CuLiS (Cmcm)
functional: r²SCAN
hole conductivity effective mass (directional harmonic mean): 0.367 m_e

In$_{3}$Sc$_{2}$YTe$_{6}$ (C2/m)
functional: GGA-PBEsol
theoretical bandgap: 0.00 eV

TaP (tantalum monophosphide) (I4$_{1}$md), -1.2% [001] uniaxial strain
functional: vdW-DF2
lowest ω$_{opt}$(Γ) (< 0 if imaginary): 126.3 1/cm

amorphous HfO$_{2}$-Ta$_{2}$O$_{5}$-Al$_{2}$O$_{3}$ (molar ratio 87:9.6:3.4)
functional: r2SCAN+rVV10
remark: a learned potential made the glass
ρ: 8.98 g/cm^3

Mg2MnSbO6 (P1)
functional: r2SCAN+U
unsigned on-site spin magnetic moment (Mn, w/ SOC): 3.35 μB

AuRb$_{5}$I$_{4}$ (I4/mmm)
functional: r2SCAN+rVV10
m$_{e}$* (∥ ab): 0.41 m_e

Th$_{5}$C$_{4}$ (R$\bar{3}$m)
functional: r²SCAN
mean atomic volume: 21.5 Å^3/atom

YRhGa (Pnma)
functional: r²SCAN
phonon cutoff frequency: 208 1/cm
average phonon frequency: 134 1/cm
Θ$_{D}$ from the first moment of the phonon DOS: 257 K
largest phonon band gap: 0 1/cm
zero-point energy correction: 25.0 meV per atom
c$_{V}$(298 K): 0.275 kJ/(kg K)

Ta$_{8}$Ge (I4/mmm)
functional: r²SCAN
remark: doubtful: the cell is unstable against strain in DFT
elastic stiffness c11: 210.6 GPa
elastic stiffness c12: 241.1 GPa
elastic stiffness c13: 155.9 GPa
elastic stiffness c33: 282.1 GPa
elastic stiffness c44: 88.69 GPa

Co$_{3}$Ge (Pm$\bar{3}$m)
functional: r²SCAN
magnetic moment per atom: 1.20 Bohr magnetons per atom

AuSc$_{2}$Si$_{2}$ (C2/m)
functional: r²SCAN
K$_{0}$: 118 GPa

Rb$_{3}$PS$_{4}$ (rubidium tetrathiophosphate) (Pnma)
functional: r2SCAN+rVV10 shifted to the HSE06 gap
refractive index n (λ → ∞): 1.92
optical permittivity ε$_{opt}$: 3.68
index of refraction at 589 nm: 1.97
birefringence in the long-wavelength limit: 0.008
optical anisotropy Δn (589 nm): 0.010
Abbe number (ν$_{d}$): 24

Sr6Bi3IBr2 (C2/m), +4.5% biaxial strain in the (001) plane
functional: optB88-vdW
mean atomic volume: 41.0 Å^3/atom

D0a Ni$_{3}$Ta, (001) biaxial strain, ε = -1%
functional: GGA-PBEsol
DOS within ~0.2 eV of E$_{F}$: 0.602 states/eV per atom
E$_{strain}$: 3.111 meV per atom
average in-plane stress (tensile positive): -4.138 GPa

Cu2InAlS2Se2 (C2)
functional: r²SCAN
remark: without LO-TO splitting
highest optical phonon frequency at Γ: 410 1/cm

CoAgF$_{4}$ (C2/m)
functional: r2SCAN+U
T$_{MF}$: 233 K
Weiss constant θ: -241 K
magnon energy bandwidth: 31 meV
maximum magnon velocity v$_{max}$: 17 km s⁻¹

tetragonal TiAl(110) grown on orthorhombic SrBi$_{2}$Ta$_{2}$O$_{9}$(100)
functional: r2SCAN+rVV10
remark: this method failed a lab check: work of separation
ideal work of separation (W$_{sep}$): 3.28 J m-2

IrRhV (Cmcm)
functional: r²SCAN
DOS at E$_{F}$ with SOC: 0.99 per eV per atom
cohesive energy including spin-orbit coupling: 5.86 eV/atom

Cu2SiSe2.688S0.312 (Cc), random alloy
functional: HSE
theoretical E$_{g}$ (with SOC): 1.47 eV
theoretical bowing parameter b of the energy gap: 0.27 eV

PbB$_{4}$O$_{7}$ (lead tetraborate) (Pmn2$_{1}$), point defect Pb$_{\mathrm{i}}$, in the growth limit that most favours this defect
functional: r2SCAN with HSE06 band edges
remark: further charges may be stable
formation energy in the +2 charge state with the Fermi level at the valence band maximum: 2.02 eV
formation energy in the +1 charge state with the Fermi level at the valence band maximum: 5.61 eV
formation energy in the 0 charge state with the Fermi level at the valence band maximum: 9.62 eV

AlGa$_{3}$Sb$_{4}$ (P$\bar{4}$3m), point defect Si$_{\mathrm{Al}}$
functional: r2SCAN+rVV10 with HSE06 band edges
remark: further charges may be stable
transition level ε(1+/0) measured from the VBM: 1.05 eV
transition level ε(1+/0) measured down from the CBM: 0.01 eV

VInCl$_{4}$ (C2/c)
functional: r2SCAN+U+rVV10
electron effective mass along the a axis: 1.1 m_e
out-of-plane (⊥ ab) electron effective mass m*: 16 m_e
electron mass parallel to the b-axis: 23 m_e

Cd$_{2}$MgO$_{3}$ (P$\bar{3}$m1), conduction electrons
functional: HSE06 with spin–orbit coupling
absolute Seebeck coefficient S(T = 600 K) at doping level N = 1e+18 cm⁻³: -393 μV K⁻¹
absolute Seebeck coefficient S(T = 600 K) at doping level N = 1e+19 cm⁻³: -204 μV K⁻¹
absolute Seebeck coefficient S(T = 600 K) at doping level N = 1e+20 cm⁻³: -66 μV K⁻¹

Ag$_{16}$Sr$_{6}$N (Im$\bar{3}$m)
functional: r²SCAN
unscreened intraband plasma energy: 3.42 eV
lowest plasmon excitation energy: 8.29 eV
plasmonic quality factor −ε$_{1}$/ε$_{2}$ at 633 nm: 0.99
percentage of solar radiation absorbed by an opaque slab: 30 %
daylight transmittance of a 10 nm film: 40 %
mean imaginary dielectric constant ε₂ due to interband transitions at wavelengths of 800 to 2500 nm: 38

diamond cubic elemental silicon, Cl$_{\mathrm{i}}$–Sb$_{\mathrm{Si}}$
functional: r²SCAN
metastable transition level ε(1+/0) measured from the VBM: 0.37 eV

LuLi$_{2}$KSb$_{2}$ (P$\bar{3}$m1), (11$\bar{2}$0) surface plane, d$_{slab}$ = 4.6 Å
functional: GGA-PBEsol
conduction band minimum below the vacuum level: 2.73 eV

Mn2SiO4 (Pnma)
functional: revPBE
mean atomic volume: 12.1 Å^3/atom
experiment: volume 11.62 Å³/atom (diffraction)

Ag$_{2}$Pd$_{2}$Mg (C2/m)
functional: r²SCAN
interband part of Im ε(ω) at a photon energy of 0.5 eV: 45
interband part of Im ε(ω) at a photon energy of 0.75 eV: 17
interband part of Im ε(ω) at a photon energy of 1 eV: 8.6
interband part of Im ε(ω) at a photon energy of 1.25 eV: 7.5
interband part of Im ε(ω) at a photon energy of 1.5 eV: 8.9
interband part of Im ε(ω) at a photon energy of 2 eV: 9.7

SrI$_{2}$·6H$_{2}$O (P321)
functional: r2SCAN+rVV10
O 2p PDOS per atom integrated over occupied states: 5.0
mean energy of the filled oxygen 2p states measured from the valence band edge: -5.28 eV
H 1s PDOS per atom integrated over occupied states: 0.4
mean energy of the filled hydrogen 1s states measured from the valence band edge: -8.04 eV
I 5p PDOS per atom integrated over occupied states: 5.6
mean energy of the filled iodine 5p states measured from the valence band edge: -1.10 eV

Na5Hf2F13 (C2/m), holes
functional: HSE06 with spin–orbit coupling
remark: The holes are so heavy that they may hop rather than move in bands, which the calculation assumes
absolute Seebeck coefficient S(T = 600 K) at doping level N = 1e+18 cm⁻³: 823 μV K⁻¹
absolute Seebeck coefficient S(T = 600 K) at doping level N = 1e+19 cm⁻³: 624 μV K⁻¹
absolute Seebeck coefficient S(T = 600 K) at doping level N = 1e+20 cm⁻³: 426 μV K⁻¹
absolute Seebeck coefficient S(T = 600 K) at doping level N = 1e+21 cm⁻³: 225 μV K⁻¹

La$_{2}$SrSe$_{4}$ (Fd$\bar{3}$m)
functional: r2SCAN+rVV10
stiffness coefficient c$_{11}$: 48.7 GPa
stiffness coefficient c$_{12}$: 43.1 GPa
stiffness coefficient c$_{44}$: 14.8 GPa

Ir$_{2}$Mo$_{3}$ (P4/mmm)
functional: GGA-PBEsol
mean atomic volume: 14.8 Å^3/atom